Calculated properties

Task: estimate the PBEsol result for GaAl3N4 (P-4m2) (-1% biaxial strain in the (100) plane).
Answer: energy difference ΔE with respect to the unstrained lattice 3.043 meV atom⁻¹ and half-trace of the in-plane stress tensor (compression negative) -4.464 GPa

Task: estimate the r2SCAN result for Ti2Cu4Zn (Immm).
Answer: atomic volume 13.2 A^3/atom

Q: What does SCAN+rVV10 give for MoNi4 (I4/m) (+1.5% uniaxial strain along [110], other dimensions held)?
A: The D(E) averaged from about 0.2 eV below to about 0.2 eV above EF is 0.982 states/eV per atom.

Q: What does r2SCAN+rVV10 give for CsAg2I3 (P21)?
A: The ΔHf is -0.77 eV/atom.

Q: What does r2SCAN+D3(BJ) give for CO2 (carbon dioxide) (P42/mnm) (at 2 GPa) (remark: without LO-TO splitting)?
A: The ω_max(Γ) is 2375 1/cm.
As measured, CO2 (alpha-CO2 (cubic), Pa-3) has a highest zone-centre phonon of 2344 cm⁻¹ (film, 65 K, infrared transmission spectroscopy).

Q: What does r2SCAN shifted to the HSE06 gap + SOC give for Hf2Ni2GaBi (I-42d)?
A: The long-wavelength refractive index is 4.56, the electronic dielectric constant is 20.8, the real part of the complex refractive index at 589 nm is 4.62, the static electronic birefringence is 0.017, the birefringence Δn at 589 nm is 0.354 and the E_onset (direct absorption, α = 1/μm) is 0.93 eV.

Q: What does HSE06 give for Sc2YAlN4 (P4mm)?
A: The calculated minimum direct band gap is 1.023 eV.

Q: What does r2SCAN give for NaK2P (Fm-3m) (remark: without LO-TO splitting)?
A: The ω_max(Γ) is 166 1/cm.

Q: What does r2SCAN give for SrPtZn4 (P-6m2)?
A: The shear elastic modulus is 27.8 GPa, the Young's modulus is 74.8 GPa, the transverse contraction ratio is 0.35, the theoretical density is 8.23 g/cc, the bulk modulus B is 79.3 GPa and the universal elastic anisotropy (AU) is 0.38.

Q: What does r2SCAN give for Sc3Pt2Si4 (C2/m)?
A: The C_abs/V of a small sphere in water (400–700 nm) is 16 μm²/μm³ and the C_abs/V of a small sphere in water (700–1350 nm) is 5.1 μm²/μm³.

Q: What does r2SCAN+rVV10 and r2SCAN give for Cu2MgSiTe4 (I-42m)?
A: The αe is 0.181, the electron polaron stabilization energy is 5.9 meV, the polaron effective mass m*p (electron) is 0.36 m_e, the hole Fröhlich coupling constant is 0.229, the hole-polaron binding energy Eb is 7.5 meV and the m_pol (holes) is 0.52 m_e.

Q: What does r2SCAN+U give for perovskite europium manganite?
A: The Eu-5d N(EF) per eV per Eu atom is 0.027, the Eu-4f N(EF) per eV per Eu atom is 3.70, the Mn-3d N(EF) per eV per Mn atom is 0.26 and the O-2p N(EF) per eV per O atom is 0.15.